First-principles data

compound & symmetry & experiment & theory & result \\
\hline
La$_2$Ni$_4$Sb$_3$P & P$\bar{4}$m2, No. 115 & - & DFT-r2SCAN & unscreened Drude plasma energy 3.53 eV; minimum Drude plasma frequency over polarization directions 2.50 eV; lowest plasmon energy 15.45 eV; solar absorptance α$_s$ (opaque) 47 %; light transmittance τ$_v$ of a 10 nm layer 29 %; energy width ΔE of the hyperbolic window 0.00 eV \\
PrPdPb & P$\bar{6}$2m, No. 189 & - & DFT-r2SCAN & unscreened Drude plasma energy 2.51 eV; minimum Drude plasma frequency over polarization directions 2.11 eV; lowest plasmon energy 12.36 eV; −Re(ε)/Im(ε) at a wavelength of 633 nm 0.04; solar absorptance α$_s$ (opaque) 44 %; light transmittance τ$_v$ of a 10 nm layer 25 % \\
La$_2$MgPt$_4$Zn$_3$ & P$\bar{4}$m2, No. 115 & - & DFT-r2SCAN & unscreened Drude plasma energy 4.38 eV; minimum Drude plasma frequency over polarization directions 4.32 eV; lowest plasmon energy 10.78 eV; −Re(ε)/Im(ε) at a wavelength of 633 nm 0.40; solar absorptance α$_s$ (opaque) 38 %; light transmittance τ$_v$ of a 10 nm layer 34 % \\
TiCrMn & Imma, No. 74 & - & DFT-r2SCAN & unscreened Drude plasma energy 3.72 eV; minimum Drude plasma frequency over polarization directions 3.40 eV; lowest plasmon energy 10.65 eV; solar absorptance α$_s$ (opaque) 38 %; light transmittance τ$_v$ of a 10 nm layer 13 %; energy width ΔE of the hyperbolic window 0.00 eV \\
Ac$_2$Ni$_2$Br & R$\bar{3}$m, No. 166 & - & r2SCAN+rVV10 & unscreened Drude plasma energy 2.47 eV; minimum Drude plasma frequency over polarization directions 1.39 eV; lowest plasmon energy 11.33 eV; −Re(ε)/Im(ε) at a wavelength of 633 nm 0.01; solar absorptance α$_s$ (opaque) 52 %; light transmittance τ$_v$ of a 10 nm layer 42 % \\
TaS2 & R-3m & TaS2 (P63/mmc): plasma energy = 2.98 eV (roughly, in the basal plane, from the integrated optical conductivity, on a single crystal) & r2SCAN+rVV10 & unscreened Drude plasma energy 4.68 eV; minimum Drude plasma frequency over polarization directions 1.40 eV; lowest plasmon energy 21.69 eV; −Re(ε)/Im(ε) at a wavelength of 633 nm 0.15; solar absorptance α$_s$ (opaque) 55 % \\
Mg$_2$Pd$_6$BAs & P$\bar{1}$, No. 2 & - & DFT-r2SCAN & unscreened Drude plasma energy 3.90 eV; minimum Drude plasma frequency over polarization directions 3.17 eV; −Re(ε)/Im(ε) at a wavelength of 633 nm 0.15; solar absorptance α$_s$ (opaque) 42 %; light transmittance τ$_v$ of a 10 nm layer 26 %; energy width ΔE of the hyperbolic window 0.00 eV \\
Ag$_3$Au$_{12}$Sn & P4/mmm, No. 123 & - & DFT-r2SCAN & unscreened Drude plasma energy 6.71 eV; minimum Drude plasma frequency over polarization directions 6.44 eV; −Re(ε)/Im(ε) at a wavelength of 633 nm 2.3; solar absorptance α$_s$ (opaque) 21 %; light transmittance τ$_v$ of a 10 nm layer 44 %; energy width ΔE of the hyperbolic window 0.00 eV \\
hexagonal MgMoB4 & #191 & - & DFT-r2SCAN & unscreened Drude plasma energy 5.04 eV; minimum Drude plasma frequency over polarization directions 3.31 eV; −Re(ε)/Im(ε) at a wavelength of 633 nm 0.22; solar absorptance α$_s$ (opaque) 41 %; light transmittance τ$_v$ of a 10 nm layer 31 %; energy width ΔE of the hyperbolic window 0.00 eV \\
FeNiRh$_2$ & P4/mmm, No. 123 & - & DFT-r2SCAN & unscreened Drude plasma energy 6.23 eV; minimum Drude plasma frequency over polarization directions 5.88 eV; lowest plasmon energy 23.20 eV; −Re(ε)/Im(ε) at a wavelength of 633 nm 0.32; solar absorptance α$_s$ (opaque) 30 %; light transmittance τ$_v$ of a 10 nm layer 13 % \\
Ba2ZnGa3 & Fmmm & - & DFT-r2SCAN & unscreened Drude plasma energy 3.06 eV; minimum Drude plasma frequency over polarization directions 1.37 eV; lowest plasmon energy 10.04 eV; −Re(ε)/Im(ε) at a wavelength of 633 nm 0.50; solar absorptance α$_s$ (opaque) 48 %; light transmittance τ$_v$ of a 10 nm layer 54 % \\
Rh$_2$InGe & Pmmn, No. 59 & - & DFT-r2SCAN & unscreened Drude plasma energy 4.76 eV; minimum Drude plasma frequency over polarization directions 3.68 eV; lowest plasmon energy 17.14 eV; −Re(ε)/Im(ε) at a wavelength of 633 nm 0.09; solar absorptance α$_s$ (opaque) 43 %; light transmittance τ$_v$ of a 10 nm layer 31 % \\
RuO3 & P6322 & - & DFT-r2SCAN & unscreened Drude plasma energy 2.41 eV; minimum Drude plasma frequency over polarization directions 1.95 eV; lowest plasmon energy 4.09 eV; transparency window width above the plasmon energy 0.00 eV; −Re(ε)/Im(ε) at a wavelength of 633 nm 0.40; solar absorptance α$_s$ (opaque) 39 % \\
Sc$_4$RuRh$_3$ & I4/mmm, No. 139 & - & DFT-r2SCAN & unscreened Drude plasma energy 4.85 eV; lowest plasmon energy 10.84 eV; −Re(ε)/Im(ε) at a wavelength of 633 nm 0.52; solar absorptance α$_s$ (opaque) 41 %; light transmittance τ$_v$ of a 10 nm layer 42 %; energy width ΔE of the hyperbolic window 0.00 eV \\
LaMg$_2$InGa & I4mm, No. 107 & - & DFT-r2SCAN & unscreened Drude plasma energy 3.49 eV; minimum Drude plasma frequency over polarization directions 2.66 eV; lowest plasmon energy 12.07 eV; −Re(ε)/Im(ε) at a wavelength of 633 nm 0.15; solar absorptance α$_s$ (opaque) 40 %; light transmittance τ$_v$ of a 10 nm layer 24 % \\
Ti$_9$O$_2$N$_4$ & P$\bar{3}$c1, No. 165 & - & DFT-r2SCAN & unscreened Drude plasma energy 2.81 eV; minimum Drude plasma frequency over polarization directions 2.71 eV; lowest plasmon energy 13.74 eV; solar absorptance α$_s$ (opaque) 46 %; light transmittance τ$_v$ of a 10 nm layer 26 %; energy width ΔE of the hyperbolic window 0.00 eV \\
TaNb4Ga3 & I4/mcm & - & DFT-r2SCAN & unscreened Drude plasma energy 2.60 eV; minimum Drude plasma frequency over polarization directions 1.93 eV; lowest plasmon energy 19.66 eV; solar absorptance α$_s$ (opaque) 43 %; light transmittance τ$_v$ of a 10 nm layer 18 %; energy width ΔE of the hyperbolic window 0.00 eV \\
Au$_9$Zn$_4$ & I4/m, No. 87 & - & DFT-r2SCAN & unscreened Drude plasma energy 7.69 eV; minimum Drude plasma frequency over polarization directions 7.46 eV; −Re(ε)/Im(ε) at a wavelength of 633 nm 1.8; solar absorptance α$_s$ (opaque) 20 %; light transmittance τ$_v$ of a 10 nm layer 37 %; energy width ΔE of the hyperbolic window 0.00 eV \\
Y$_2$RuPtC & P4/mmm, No. 123 & - & DFT-r2SCAN & unscreened Drude plasma energy 4.89 eV; minimum Drude plasma frequency over polarization directions 3.30 eV; lowest plasmon energy 8.23 eV; −Re(ε)/Im(ε) at a wavelength of 633 nm 0.38; solar absorptance α$_s$ (opaque) 40 %; light transmittance τ$_v$ of a 10 nm layer 43 % \\
Pd$_8$Ga$_2$B & C2/m, No. 12 & - & DFT-r2SCAN & unscreened Drude plasma energy 4.60 eV; minimum Drude plasma frequency over polarization directions 4.40 eV; −Re(ε)/Im(ε) at a wavelength of 633 nm 0.28; solar absorptance α$_s$ (opaque) 37 %; light transmittance τ$_v$ of a 10 nm layer 26 %; energy width ΔE of the hyperbolic window 0.00 eV \\
ErCuPb & P6$_3$mc, No. 186 & - & DFT-r2SCAN & unscreened Drude plasma energy 2.14 eV; minimum Drude plasma frequency over polarization directions 1.45 eV; lowest plasmon energy 13.45 eV; solar absorptance α$_s$ (opaque) 49 %; light transmittance τ$_v$ of a 10 nm layer 15 %; energy width ΔE of the hyperbolic window 0.00 eV \\
YAu$_2$ZnGa & I$\bar{4}$m2, No. 119 & - & DFT-r2SCAN & unscreened Drude plasma energy 6.35 eV; minimum Drude plasma frequency over polarization directions 5.23 eV; lowest plasmon energy 12.34 eV; −Re(ε)/Im(ε) at a wavelength of 633 nm 0.70; solar absorptance α$_s$ (opaque) 32 %; light transmittance τ$_v$ of a 10 nm layer 37 % \\
MgHf2ZrIr4 & R-3m & - & DFT-r2SCAN & unscreened Drude plasma energy 4.87 eV; minimum Drude plasma frequency over polarization directions 4.69 eV; lowest plasmon energy 14.89 eV; solar absorptance α$_s$ (opaque) 47 %; light transmittance τ$_v$ of a 10 nm layer 38 %; energy width ΔE of the hyperbolic window 0.00 eV \\
La$_2$ZrPt$_4$Ga$_3$ & P$\bar{4}$m2, No. 115 & - & DFT-r2SCAN & unscreened Drude plasma energy 3.43 eV; minimum Drude plasma frequency over polarization directions 1.43 eV; lowest plasmon energy 13.46 eV; solar absorptance α$_s$ (opaque) 44 %; light transmittance τ$_v$ of a 10 nm layer 31 %; energy width ΔE of the hyperbolic window 0.00 eV \\